First-principles data

[DFT (r2SCAN)] Ba3ZrOs2O9 (barium zirconium osmium oxide) in No. 194: per-atom electron population of the occupied Ba(5p) states = 5.9, DOS-weighted average of E − E_F over occupied Ba 5p states = -12.99 eV, per-atom electron population of the occupied Zr(4d) states = 1.9, DOS-weighted average of E − E_F over occupied Zr 4d states = -5.16 eV, per-atom electron population of the occupied Os(5d) states = 5.6, DOS-weighted average of E − E_F over occupied Os 5d states = -4.27 eV
[DFT-PBEsol] CaAg2In in Fm-3m, at 1.5 GPa: min. optical phonon freq. at Γ (imag. as negative) = 75.90 1/cm
[DFT-PBEsol] Sn4Ge2S3Te3 in P2/m: atomic volume = 26 A^3/atom
[HSE06 with spin–orbit coupling] molybdenum(VI) oxide (MoO3) in No. 7, holes in the valence band: thermoelectric power (TEP) at 900 K with doping of 1e+18 per cubic centimetre = 740 μV/K, thermoelectric power (TEP) at 900 K with doping of 1e+19 per cubic centimetre = 541 μV/K, thermoelectric power (TEP) at 900 K with doping of 1e+20 per cubic centimetre = 343 μV/K, thermoelectric power (TEP) at 900 K with doping of 1e+21 per cubic centimetre = 145 μV/K
[CHGNet 0.3.0+D3(BJ) (machine-learned potential)] 2H-tin disulfide, biaxial ε_∥ = +0.8%, (10-10) plane (remark: without LO-TO splitting): highest-frequency Γ mode without LO–TO splitting = 271 1/cm [measured: unstrained SnS2 (P-3m1): highest zone-centre phonon 339 cm⁻¹ (single crystal, room-temperature far-infrared reflectivity)]
[DFT (r2SCAN)] Cr2HfS4 (chromium hafnium sulfide) in No. 12 (remark: metallic, and in good metals electrons carry most of the heat): ratio of bulk to shear moduli (K/G) = 1.96, longitudinal acoustic velocity = 4.86 km/s, transverse elastic wave velocity v_t = 2.68 km/s, average speed of sound = 2.98 km/s, Debye temperature θ_D = 336 K, theoretical minimum κ_L = 0.81 W/(m K)
[r2SCAN+U] MnWO4 in C2/c (remark: Some of its fitted couplings may be false, so none of these values can be relied on): paramagnetic Curie–Weiss temperature = -8.5 K [measured: MnWO4 (P2/c): Curie-Weiss temperature -71.3 K (magnetic susceptibility)]
[DFT (r2SCAN)] intermetallic Zr5PtZn4 in No. 123: formation energy per atom = -0.5 eV/atom
[DFT (r2SCAN)] palladium selenate (PdSeO4) in No. 15, at 600 kelvin: median v_g (heat carriers, lowest-κ direction) = 1.3 km/s, median relaxation time of heat-carrying phonons along the lowest-κ direction = 2.9 ps
[r2SCAN shifted to the HSE06 gap] lutetium titanate (Lu2Ti2O7) in No. 12: refractive index at 589 nm at 27° to the c axis = 1.97, index of refraction along b at a wavelength of 589 nm = 1.98, index of refraction at 589 nm along a principal axis tilted 16° from a = 2.00
[DFT (r2SCAN)] CaNiAl5 in P4/mmm: reflectivity for light of wavelength 450 nm = 55 %, reflectivity for light of wavelength 550 nm = 62 %, reflectivity for light of wavelength 633 nm = 58 %, reflectivity for light of wavelength 650 nm = 58 %
[MACE-MPA-0 (machine-learned potential)] intermetallic HfV2Rh9 in No. 164, biaxial ε_∥ = +0.8%, (0001) plane: min. optical phonon freq. at Γ (imag. as negative) = 81.76 1/cm